Computed values

At the PBEsol+DMFT level, Mn₃SiTa₂ (space group R3̄m) shows a largest lasting moment of a d shell in the paramagnet of 1.010 μB, a largest instantaneous moment of a d shell of 2.196 μB and a mass enhancement of the quasiparticles of 2.179.

At the HSE06 level, B2 CoFe (biaxial ε∥ = -1.2%, (110) plane) shows a volume of 11.6 Å³/atom. In the lab, unstrained CoFe (Pm-3m) shows a volume of 11.66 Å³/atom (diffraction).

At the Boltzmann equation in the hybrid HSE06 level, CuO₃Si (space group Pnma) (temperature: 300) (remark: without scattering by spins) shows a mean lattice thermal conductivity at 300 K by the Boltzmann equation in HSE06 of 13.53 W/(m K), a lattice thermal conductivity in HSE06 at 300 K in the worst direction of 9.79 W/(m K) and a ratio of the lattice thermal conductivity in HSE06 at 300 K in the best direction to that in the worst of 2.1.

At the HSE06 level, Ag₂CaSiTe₄ (space group I4̄2m) shows an electronic permittivity of 6.91, a refractive index of 2.63, a birefringence of 0.001, a reflectance below the gap of 0.202 and an electronic polarisability of 40.9 Å³ per formula unit.

According to optB86b-vdW, NaCl-type SeYb has a volume of 24.2 Å³/atom. As measured, SeYb (Fm-3m) has a volume of 26.09 Å³/atom (diffraction).

At the r2SCAN+rVV10 level, Ge₃Te₄Y₈Zn (space group R3̄m) shows a states at Fermi level with spin-orbit coupling of 0.35 per eV per atom.

According to r²SCAN, Au₂Y₂Zn (space group P4/mbm) has an interband ε2 (0.5 eV) of 67, an interband ε2 (0.75 eV) of 39, an interband ε2 (1 eV) of 32, an interband ε2 (1.25 eV) of 26, an interband ε2 (1.5 eV) of 20 and an interband ε2 (2 eV) of 9.7.

According to r2SCAN+U, monoclinic BiMnO₃ (space group C2/c) has a volume of 12.5 Å³/atom.

At the r²SCAN level, Au₃P₇Si (space group P2₁/m) shows an elastic constant (C46) of -11.5 GPa.

According to r2SCAN+rVV10, Rb₆S₁₇Sn₅Zn₄ (space group I4̄m2) has an electrons per atom (filled shells, Rb 4p) of 6.0, a band centre from the valence band top (filled shells, Rb 4p) of -9.67 eV, an electrons per atom (filled shells, Zn 3d) of 10, a band centre from the valence band top (filled shells, Zn 3d) of -5.68 eV, an electrons per atom (filled shells, Sn 5s) of 1.2 and a band centre from the valence band top (filled shells, Sn 5s) of -8.04 eV.

At the r2SCAN + SOC level, Ga₂SeTe₂ (space group Cc) shows a undoped conductivity over relaxation time (best conducting, 600 K) of 1.3e-05 ×10¹⁸ per Ω m s, a undoped conductivity over relaxation time (best conducting, 900 K) of 0.0021 ×10¹⁸ per Ω m s, a undoped conductivity over relaxation time (second, 600 K) of 1.3e-05 ×10¹⁸ per Ω m s, a undoped conductivity over relaxation time (second, 900 K) of 0.0020 ×10¹⁸ per Ω m s and a undoped conductivity over relaxation time (third, 900 K) of 0.0012 ×10¹⁸ per Ω m s.

According to r2SCAN+rVV10, LiNiO₄Sb (space group P4₁22) has a volume of 11.0 Å³/atom.

According to r2SCAN+rVV10 with HSE06 band edges, interstitial Br in CuAlBr4 (space group P-42c) has a zero phonon line (electron capture at charge 0) of 2.23 eV, a relaxation energy (electron capture at charge 0) of 0.42 eV, a mean phonon energy (electron capture at charge 0) of 25 meV, a classical barrier to nonradiative capture (electron capture at charge 0) of 1.97 eV, an emission peak if radiative (electron capture at charge 0) of 1.82 eV and an emission width at 300 K (electron capture at charge 0) of 0.36 eV.

According to PET-OMat-S (machine-learned potential), CoO₃V (space group Cmcm) has a shear modulus (Hill average) of 22.48 GPa, a Young's modulus (Hill average) of 63.19 GPa, a Poisson's ratio (Hill average) of 0.406, a longitudinal speed of sound in a polycrystal of 6.270 km/s, a transverse speed of sound in a polycrystal of 2.497 km/s and an elastic Debye temperature of 345.0 K.

At the r²SCAN level, BaMg₂Sr₂ (space group P4/mbm) shows a formation energy of -0.01 eV/atom.

At the r²SCAN level, indium beta-alumina (Al₁₁InO₁₇) shows a rms displacement along one axis at 0 K (In) of 0.058 Å, a rms displacement along one axis at 0 K (Al) of 0.042 Å and a rms displacement along one axis at 0 K (O) of 0.051 Å.

At the r²SCAN level, Fe₂Hf₃Ir (space group P4/mmm) shows a bulk modulus of 175 GPa.

According to r²SCAN, Na4ScSbO6 (space group C2) (at 600 K) has a lattice thermal conductivity within one 100 nm grain (a) of 2.4 W/(m K), a lattice thermal conductivity within one 100 nm grain (b) of 2.3 W/(m K) and a lattice thermal conductivity within one 100 nm grain (c) of 1.8 W/(m K).

At the r²SCAN level, AcTl₃ (space group Pm3̄m) shows a colour CIELAB (L*) of 88, a colour CIELAB (a*) of 2, a colour CIELAB (b*) of 1 and a colour CIELAB (C*) of 2.

At the r²SCAN level, AlF₆InTl₂ (space group R3̄) shows a mean Bader charge (Tl) of 0.86 e, a mean Bader charge (In) of 0.97 e, a mean Bader charge (Al) of 2.63 e and a mean Bader charge (F) of -0.89 e.

According to r²SCAN, maleevite (B₂BaO₈Si₂) has an electrons per atom (filled shells, O 2p) of 5.1 and a band centre from the valence band top (filled shells, O 2p) of -2.86 eV.

At the HSE06 + SOC level, p-type carriers in AlH₃ (space group R3̄c) shows a Seebeck coefficient at 900 K (doping 1e+18 per cm³) of 888 μV/K, a Seebeck coefficient at 900 K (doping 1e+19 per cm³) of 690 μV/K, a Seebeck coefficient at 900 K (doping 1e+20 per cm³) of 491 μV/K and a Seebeck coefficient at 900 K (doping 1e+21 per cm³) of 291 μV/K.

According to r2SCAN + SOC, filled skutterudite Fe₄P₁₂Th (remark: The undoped crystal's own electrons and holes change the coefficient by 10 μV/K or more up to 10¹⁸ per cm³ at 900 K, and the second set's often at heavier doping and lower temperature too. Those values hang on the gap, and on giving electrons and holes the same relaxation time. r2SCAN usually makes a gap too narrow. HSE06 gives these bands a gap of 1.05 eV) has a undoped Seebeck coefficient with scattering by density of states (600 K) of 619 μV/K and a undoped Seebeck coefficient with scattering by density of states (900 K) of 400 μV/K.

At the PBEsol level, BaOSeZn (space group Cmcm) shows a lowest optical phonon at the zone centre (negative if imaginary) of 56.76 cm⁻¹, a mean electronic relative permittivity of 5.931, a mean lattice thermal conductivity at 300 K of 1.922 W/(m K), a mean lattice thermal conductivity at 300 K with a single isotope of each element of 1.933 W/(m K) and a long-wavelength refractive index (mean over directions) of 2.435.